First-principles data

r2SCAN+SOC predicts that Ti3Mo5 (space group P4/mmm) (-2.4% (110) biaxial strain) has a density of states within about 0.2 eV of the Fermi energy of 1.014 states/eV per atom, an E_strain of 13.70 meV per atom and an average in-plane stress (σxx + σyy)/2 (tensile > 0) of -6.083 GPa.
r²SCAN predicts that YScMg6 (space group P4/mmm) has a density of states within about 0.2 eV of the Fermi energy of 0.855 states/eV per atom.
GGA-PBEsol gives the (110) surface plane of ZrPdAg (space group I4mm) (7.4 Å slab) a density of states within about 0.2 eV of the Fermi energy of 0.681 states/eV per atom.
HSE06 gives Ca2Pd2Zn (space group Immm) (strained +3.6% in shear between [010] and [100]) a density of states within about 0.2 eV of the Fermi energy of 0.326 states/eV per atom, an E_strain of 3.212 meV per atom and a σ_shear of 1.319 GPa.
GGA-PBEsol gives Y2Zn2In (space group P4/mbm) (remark: doubtful) a density of states within about 0.2 eV of the Fermi energy of 0.888 states/eV per atom.
r²SCAN predicts that Ta3Rh5 (space group Cmmm) (+2.4% biaxial strain in the (010) plane, other dimensions held) has a density of states within about 0.2 eV of the Fermi energy of 0.724 states/eV per atom and an average in-plane stress (σxx + σyy)/2 (tensile > 0) of 12.73 GPa.
r²SCAN gives ZrGaSi (space group P-6m2) a density of states within about 0.2 eV of the Fermi energy of 0.603 states/eV per atom, an avg. Fermi velocity vF of 6.135 10⁵ m/s, a direction-averaged Drude plasma frequency of 6.400 eV, a ħω_p,ab of 6.069 eV, a Drude ħω_p (c-axis component) of 7.016 eV and a mean ρ0 × λ over crystal directions of 8.146 10⁻¹⁶ Ω m².
revTPSS gives FePd2Ni (space group P2/m) a density of states within about 0.2 eV of the Fermi energy of 0.914 states/eV per atom, an avg. Fermi velocity vF of 3.204 10⁵ m/s, a spin polarisation of the electronic states near the Fermi level of -68.25 % and a maximum spin magnetic moment on a single atom of 3.082 μ_B.
GGA-PBEsol predicts that the (0001) surface plane of tin ditelluride (space group P-3m1) (22.8 Å slab) has a density of states within about 0.2 eV of the Fermi energy of 0.573 states/eV per atom.
optB86b-vdW predicts that InAsO2 (space group R-3m) (same cell size and shape as InScO2) has a density of states within about 0.2 eV of the Fermi energy of 0.181 states/eV per atom and an avg. Fermi velocity vF of 9.106 10⁵ m/s.
r²SCAN gives In2Ga2NAs3 (space group P3m1) a density of states within about 0.2 eV of the Fermi energy of 0.123 states/eV per atom.
LDA predicts that trinickel aluminide (space group Fm-3m) has a density of states within about 0.2 eV of the Fermi energy of 0.670 states/eV per atom and an avg. Fermi velocity vF of 3.186 10⁵ m/s.
LDA predicts that CsCl-type cobalt monosilicide (space group Pm-3m) has a density of states within about 0.2 eV of the Fermi energy of 1.022 states/eV per atom, an avg. Fermi velocity vF of 2.547 10⁵ m/s, a spin polarisation of the electronic states near the Fermi level of -23.22 % and a maximum spin magnetic moment on a single atom of 0.169 μ_B.
rev-vdW-DF2 predicts that the (100) surface of Sr2PbGe2 (space group Cmmm) (8.1 Å film) has a density of states within about 0.2 eV of the Fermi energy of 0.715 states/eV per atom.
GGA-PBEsol predicts that LaYPd4Al2 (space group P-6m2) has a density of states within about 0.2 eV of the Fermi energy of 0.520 states/eV per atom, a G_VRH of 37.88 GPa, an E_Hill of 101.3 GPa, a C11 of 176.6 GPa, a C12 of 91.86 GPa and a C13 of 69.83 GPa.
PBEsol+SOC predicts that V2MoSi2 (space group P4/mbm) (on the lattice of Ta2MoSi2) has a density of states within about 0.2 eV of the Fermi energy of 0.969 states/eV per atom.
r2SCAN-L gives RuCoSi (space group P4/nmm) (+3% (001) biaxial strain) a density of states within about 0.2 eV of the Fermi energy of 0.828 states/eV per atom, a spin polarisation of the electronic states near the Fermi level of 29.23 % and a maximum spin magnetic moment on a single atom of 0.680 μ_B.
GGA-PBEsol gives Zr2CO (space group Pmma) a density of states within about 0.2 eV of the Fermi energy of 0.263 states/eV per atom, a G_VRH of 135.0 GPa, an E_Hill of 337.2 GPa, a Poisson's ratio (Voigt–Reuss–Hill average) of 0.249, a longitudinal sound velocity vl (polycrystalline) of 7.520 km s⁻¹ and a vt (polycrystal) of 4.349 km s⁻¹.
GGA-PBEsol gives La3Au (space group P4/mmm) a density of states within about 0.2 eV of the Fermi energy of 1.374 states/eV per atom, an avg. Fermi velocity vF of 3.033 10⁵ m/s, a G_VRH of 18.98 GPa, an E_Hill of 48.61 GPa, a C11 of 66.54 GPa and a C12 of 22.91 GPa.
r²SCAN predicts that Ag2In2Sb (space group P-3m1) has a density of states within about 0.2 eV of the Fermi energy of 0.440 states/eV per atom.
GGA-PBEsol gives ZrPd3Au2 (space group Cmmm) a density of states within about 0.2 eV of the Fermi energy of 0.358 states/eV per atom.
HSE06 predicts that Au2Pd2In (space group C2/m) (on the lattice of Au2Cu2In) has a density of states within about 0.2 eV of the Fermi energy of 0.270 states/eV per atom.
GGA-PBEsol predicts that L10 iron platinum (at a pressure of 2 GPa) has a density of states within about 0.2 eV of the Fermi energy of 0.635 states/eV per atom, an avg. Fermi velocity vF of 5.048 10⁵ m/s, a spin polarisation of the electronic states near the Fermi level of -34.27 %, a maximum spin magnetic moment on a single atom of 2.819 μ_B, a MAE per atom (> 0 for easy axis) of 1.491 meV per atom and a magnetocrystalline anisotropy energy density (positive for an easy axis) of 17.99 MJ/m³. When FePt (L1_0, P4/mmm) at ambient pressure is measured, the magnetic anisotropy constant is 6.6 MJ/m³ (uniaxial Ku). When FePt (P4/mmm) is measured, the ordered moment is 2.8 μB (for Fe, by neutron diffraction, on a bulk sample).
r²SCAN predicts that InCu2SiS4 (space group I-42m) has a density of states within about 0.2 eV of the Fermi energy of 0.241 states/eV per atom.
GGA-PBEsol gives Al2CoSn (space group P63/mmc) (same cell size and shape as Mg2CoSn) a density of states within about 0.2 eV of the Fermi energy of 0.757 states/eV per atom, a spin polarisation of the electronic states near the Fermi level of -3.12 % and a maximum spin magnetic moment on a single atom of 0.528 μ_B.
HSEsol gives Nb2CN (space group Pmma) a density of states within about 0.2 eV of the Fermi energy of 0.365 states/eV per atom.
HSE06 predicts that Co4Si (space group I4/m) (ε = -1.5% along [001], all other strain components zero) has a density of states within about 0.2 eV of the Fermi energy of 0.233 states/eV per atom, a spin polarisation of the electronic states near the Fermi level of 15.43 %, a maximum spin magnetic moment on a single atom of 1.808 μ_B, an E_strain of 1.721 meV per atom and a uniaxial stress σ (positive in tension) of -3.210 GPa.
GGA-PBEsol predicts that Ti5AlC2 (space group P-6m2) has a density of states within about 0.2 eV of the Fermi energy of 0.457 states/eV per atom, a G_VRH of 98.06 GPa, an E_Hill of 239.8 GPa, a C11 of 298.1 GPa, a C12 of 91.94 GPa and a C13 of 64.26 GPa.
sX-LDA predicts that PdAg (space group Pm-3m) (remark: doubtful) has a density of states within about 0.2 eV of the Fermi energy of 0.159 states/eV per atom.
HSE06 gives CsBiN (space group C2/m) (+2% (010) biaxial strain) (remark: doubtful: it relaxed to a cell whose proportions differ from the given one's by over 8%) a density of states within about 0.2 eV of the Fermi energy of 0.500 states/eV per atom, an E_strain of 1.135 meV per atom and an average in-plane stress (σxx + σyy)/2 (tensile > 0) of 0.208 GPa.
r²SCAN gives the (101) surface plane of Pt2Ni3Al5 (space group P4/mmm) (8.7 Å slab) a density of states within about 0.2 eV of the Fermi energy of 0.424 states/eV per atom.
rMS-RPBEl predicts that W3Pt2 (space group P63/mmc) has a density of states within about 0.2 eV of the Fermi energy of 1.132 states/eV per atom.